- Ba(PF6)2 (space group #115): r2SCAN (remark: signs depend on the cell's orientation) second-harmonic generation coefficient d31 -0.38 pm/V
- BaIrSi (space group #64): r2SCAN ħω_p 2.69 eV, Fermi-surface rms average of vF 4.54 ×10⁵ m/s, product of resistivity and mean free path 33.9 ×10⁻¹⁶ Ω m², minimum plasma frequency 0.99 eV, maximum Drude plasma frequency 3.44 eV, resistivity–mean free path product along the best axis 21.5 ×10⁻¹⁶ Ω m²
- LiBr3 (space group R-3m): r2SCAN+rVV10 4p-projected electron count per Br site in the occupied bands 5.2, bromine 4p band centre (filled states only, valence band top at zero) -2.16 eV
- C4H6BCrF5N2 (space group #15): r2SCAN+rVV10 net magnetization 0.0 μB per atom
- ScInO3 (space group #146), substitutional Sn on the In site (site 1 of 2), 1 in 8: PET-OMat-S (machine-learned potential) energy of substitution 0.2 eV
- Pd8Sb (space group #139): r2SCAN mean net atomic charge of Pd from Bader analysis -0.09 e, mean net atomic charge of Sb from Bader analysis 0.75 e
- MgCr3(SO4)6 (space group #1): r2SCAN+U net magnetization 0.2 μB per atom
- amorphous Zr67B22Nb11: r2SCAN (remark: a learned potential made the glass) dens. 6.49 g/cm^3
- SrPd4Au2 (space group I4/mmm): r2SCAN σ_abs/V for a small spherical nanoparticle in water at λ = 400–700 nm 19 μm²/μm³, σ_abs/V for a small spherical nanoparticle in water at λ = 700–1350 nm 6.2 μm²/μm³
- Sc4C3(100)/Bi12GeO20(100) stack: r2SCAN+rVV10 shortest interatomic distance across the interface 1.99 Å
- Ta3NbO6 (space group P-1): HSE06 calculated minimum direct band gap 1.09 eV, calculated band gap including spin-orbit coupling 0.94 eV, mass per unit volume 8.95 g/cm^3, E_hull (compound itself excluded from the hull) -1 meV atom⁻¹
- Ni3RuSi2 (space group #26), 99Ru Mössbauer spectrum: r2SCAN isomer shift at Ru nuclei with respect to a metallic Ru absorber -0.50 mm/s, Mössbauer quadrupole coupling of ruthenium -0.24 mm/s, electric field gradient Vzz at Ru -3.13 ×10²¹ V/m², electric field gradient asymmetry η at the ruthenium nucleus 0.79
- Cs2K3NaBr6 (space group #12): r2SCAN+rVV10 average Bader volume per Cs atom 39.0 Å^3, average Bader volume per K atom 22.8 Å^3, average Bader volume per Na atom 11.3 Å^3, average Bader volume per Br atom 48.2 Å^3
- GeP2S6 (space group #146), mobile electrons: HSE06+SOC Seebeck coefficient S at T = 900 K and doping concentration 1e+18 cm⁻³ -695 μV/K, Seebeck coefficient S at T = 900 K and doping concentration 1e+19 cm⁻³ -498 μV/K, Seebeck coefficient S at T = 900 K and doping concentration 1e+20 cm⁻³ -309 μV/K, Seebeck coefficient S at T = 900 K and doping concentration 1e+21 cm⁻³ -140 μV/K
- Cs2Ga2As2O (space group #12), +2.25% shear strain between [100] and [010]: PBEsol (remark: without LO-TO splitting) highest-frequency Γ mode without LO–TO splitting 617 cm-1
- Fe5Sn (space group #164): r2SCAN imaginary part of the interband dielectric function at 0.5 eV 48, imaginary part of the interband dielectric function at 0.75 eV 40, imaginary part of the interband dielectric function at 1 eV 33, imaginary part of the interband dielectric function at 1.25 eV 24, imaginary part of the interband dielectric function at 1.5 eV 23, imaginary part of the interband dielectric function at 2 eV 15
- MoCrB2 (space group I41md): r2SCAN worst-axis ρ0λ 17.7 ×10⁻¹⁶ Ω m²
- TiV3N4 (space group #221), Mg at infinite dilution: r2SCAN (remark: it replaces V) heat of solution ΔH_sol at the solubility limit -0.21 eV, solute-induced volume change 0.0 Å³ per solute atom
- Y3MgSn2 (space group Pnma): r2SCAN (remark: the magnetic order is undecided) net magnetization 0.1 μB per atom
- C14 FeBe2 (space group #194): r2SCAN net magnetization 0.7 μB per atom; vs measured: saturation moment per atom = 0.6467 μB (5 K, magnetization)
- Y6Si5 (space group #72): r2SCAN worst-axis ρ0λ 55.8 ×10⁻¹⁶ Ω m²
- NbSe2Br2 (space group #2): HSE06 calculated minimum direct band gap 1.91 eV
- graphite (C) (space group P63/mmc), Zn substituting for C (site 1 of 2), 1 in 48: r2SCAN+rVV10 (remark: doubtful: the cell's symmetry or starting geometry may have kept it from a lower structure) energy of substitution 9.9 eV
- Fm-3m HfO2(110) on P-4m2 InGaP2(100) [zincblende (110)]: r2SCAN+rVV10 with HSE06 band edges valence band offset (HfO2 relative to InGaP2) -2.22 eV, conduction band offset (HfO2 relative to InGaP2) 1.43 eV
- CaZr0.5Hf0.5O3/BaTi0.25Ge0.75O3 on CaZr0.5Hf0.5O3(001): a dielectric-dependent hybrid+SOC valence band offset (CaZr0.5Hf0.5O3 relative to BaTi0.25Ge0.75O3) -0.577 eV, calculated band gap of CaZr0.5Hf0.5O3 6.391 eV, calculated band gap of BaTi0.25Ge0.75O3 3.020 eV
- NiSiS3 (space group #12): rVV10 harmonic mean of the directional hole effective masses 1.798 mₑ, G_VRH 14.06 GPa, Young's modulus (Voigt–Reuss–Hill average) 36.59 GPa, isotropic Poisson ratio (VRH) 0.301
- SrBr2·H2O (space group Pnma): r2SCAN band center of the strongest IR absorption 552 cm-1, intensity of the strongest IR band 712 km/mol, infrared intensity sum 2436 km/mol, highest longitudinal-optic (LO) polar mode frequency 3698 cm-1
- C2/c ZnSiO3(110) on R-3m CsICl2(01-12): r2SCAN+rVV10 work per unit area to separate the interface into two free surfaces 0.464 J m⁻², shortest interatomic distance across the interface 2.38 Å, interfacial dipole 1.22 eV
- Ra2PoF8 (space group #44): r2SCAN conduction-band density-of-states effective mass 6.1 mₑ, effective conduction band density of states (300 K) 3.8e+20 cm^-3, E_CB2 − E_CB1 0.82 eV, effective mass of a hole (m*h) 4.1 mₑ, effective hole mass for density of states calculations 6.1 mₑ, hole effective density of states (Nv) at room temperature 3.8e+20 cm^-3
- Ti4PdC2 (space group #63): r2SCAN electric field gradient Vzz at Pd -11.9 ×10²¹ V/m², electric field gradient asymmetry η at the palladium nucleus 0.46, magnitude of CQ(Pd) 189 MHz, highest Pd NQR frequency 54.6 MHz, electric field gradient Vzz at C -0.24 ×10²¹ V/m², electric field gradient asymmetry η at the carbon nucleus 0.84
- CuFe8Pt (space group #65): PBEsol net magnetization 1.9 μB per atom
- Sm2O3 (space group #12): HSE06 (remark: 4f levels left out) calculated band-gap energy 5.3 eV; vs measured: Sm2O3 (B-form, C2/m): optical gap = 5.04 eV (film, 298 K, UV absorption edge)